Calculations on CsCu₄S₃ (P4/mmm) with r²SCAN yield a ρ of 5.31 g/cm3, an energy above the lowest-energy combination of other phases of 14 meV atom⁻¹, an atomization energy per atom of 3.67 eV atom⁻¹ and a DOS(EF) of 0.49 per eV per atom.
Calculations on KPdRbS₂ (Imm2) with r²SCAN+rVV10 yield an E_f of -1.1 eV atom⁻¹.
Calculations on Al₃Ta₂Ti₃ (Immm) with r²SCAN yield an electric field gradient Vzz at Ta of -3.30 ×10²¹ V/m², a ηQ(Ta) of 0.64, a magnitude of the Ta quadrupole coupling constant of 253 MHz and a highest ν_NQR(Ta) of 51.8 MHz.
With r²SCAN with spin–orbit coupling, we obtain for Bi4O7 (P-1) (remark: The undoped crystal's own electrons and holes change the coefficient by 10 μV/K or more up to 10¹⁸ per cm³ at 900 K, and the second set's often at heavier doping and lower temperature too. Those values hang on the gap, and on giving electrons and holes the same relaxation time. r2SCAN usually makes a gap too narrow. HSE06 gives these bands a gap of 2.14 eV) an electrical conductivity per relaxation time σ/τ of the undoped material at 900 K of 0.0010 ×10¹⁸ per Ω m s.
Calculations on Al₃EuO₇Sr (Cmm2) with r²SCAN yield an opposite-spin valence band edge below the VBM of 0.30 eV and a conduction band edge splitting ΔEc between spin channels of 3.92 eV.
Calculations on Ni₄Pt₅W (P4/mmm) with r²SCAN yield a stiffness matrix element C11 of 406 GPa, a stiffness matrix element C12 of 146 GPa, a stiffness matrix element C13 of 193 GPa, a stiffness matrix element C33 of 316 GPa, a stiffness matrix element C44 of 138 GPa and a stiffness matrix element C66 of 85.9 GPa.
Calculations on the (10-11) surface of rhombohedral LaAlO3 (R-3c) (ending in half a plane of LaO over O, from the bulk band edges) with HSE yield a surface electron affinity of 1.5 eV.
Calculations on Al₄CrZr (Pmma) with r²SCAN yield a magnetic moment per atom of 0.0 μ_B/atom.
With r²SCAN+rVV10, we obtain for P-4m2 InGaSb2(100) [zincblende (110)] on Fm-3m CaF2(110) a work of separation of 0.28 J m-2, a minimum distance across the interface d_min of 2.18 Å and an interface dipole (ID) of 1.80 eV.
Calculations on MnNbVO6 (P21/m) with r²SCAN+U yield a volume of 12 Å³ per atom.
With r²SCAN+U, we obtain for AlCoFeO₄ (P4₁22) (at 300 kelvin) a phonon frequency at 50% of cumulative κ_lat (grain size 100 nm) of 97 1/cm and a phonon frequency at 90% of cumulative κ_lat (grain size 100 nm) of 225 1/cm.
Calculations on the 119Sn Mössbauer spectrum of Mg5In5Sn2 (C2/m) with r²SCAN yield an isomer shift (IS) at the Sn site relative to CaSnO₃ or SnO₂ of 2.43 mm/s, a tin quadrupole splitting Δ of -0.88 mm/s, an electric field gradient Vzz at Sn of 10.3 ×10²¹ V/m² and a ηQ(Sn) of 0.46.
Calculations on 1T-platinum(IV) sulfide (strained +1.12% in shear between [11̄00] and [0001]) with M05-2X yield a calculated Eg of 3.2 eV. Experimentally, unstrained PtS2 (P-3m1) has a band gap of 0.7 eV (powder, quoted from Hulliger).
With r²SCAN, we obtain for a (011̄2)-oriented surface of nickel subsulphide (Ni₃S₂) (R32) (terminated by half a layer of S, with Ni beneath) an outward shift δz of outer S atoms with respect to mid-slab of -0.05 Å.
With HSEsol, we obtain for L12 Pt3Ag (Pm-3m) (+1% uniaxial strain along [110]) a mean Fermi velocity ⟨vF⟩ of 6.680 10⁵ m/s.
With r²SCAN, we obtain for ordered MgSi₀.₅Ge₀.₅O₃ (C2/m) an E_f of -2.5 eV atom⁻¹.
Calculations on a Fe_{Sn} center in 2H-tin(IV) sulfide (P3̄m1) with r²SCAN+rVV10 with HSE06 band edges (remark: further charges may be stable) yield an E(4+/0) - E_VBM of 0.67 eV, an E_CBM - E(4+/0) of 1.65 eV, an E(0/-) - E_VBM of 1.43 eV and an E_CBM - E(0/-) of 0.89 eV.
With r²SCAN, we obtain for HfSc₄ (Cmmm) a magnetic moment per atom of 0.1 μ_B/atom.
With r²SCAN+U, we obtain for pyrophanite (MnTiO3) (R-3) an average self-force constant of Mn of 134 N/m, an average self-force constant of Ti of 367 N/m and an average self-force constant of O of 196 N/m.
With HSE06 with spin-orbit coupling, we obtain for GeSSb (C2/m) an E_inv (HSE06, negative for inverted bands) of 1.32 eV, an Eg (HSE06+SOC) of 0.67 eV and a HSE06 topologically non-trivial gap of 0.00 eV.
Calculations on hexagonal CdS (101̄0) on a tetragonal SnO₂ (110) substrate with r²SCAN+rVV10 with HSE06 band edges (remark: this method missed its lab check) yield a valence band step from SnO₂ to CdS of 1.43 eV and a conduction band step from SnO₂ to CdS of 0.77 eV.
With r²SCAN, we obtain for a (1 0 1̄)-oriented surface of hafnium(IV) nitride (Hf₃N₄) (P2/c) a surface energy of 1.4 J m-2.
Calculations on ordered Mg₀.₂₅Zn₀.₇₅Se (P4̄3m) with r²SCAN yield an E_f of -1.0 eV atom⁻¹.
With r²SCAN with HSE06 band edges, we obtain for a La_{Hg} center in BCuHg₂S₄ (I4̄) (Wyckoff 2c, x = 0, y = 0.5, z = 0.25) an E(+/0) - E_VBM of 1.25 eV and an E_CBM - E(+/0) of 0.01 eV.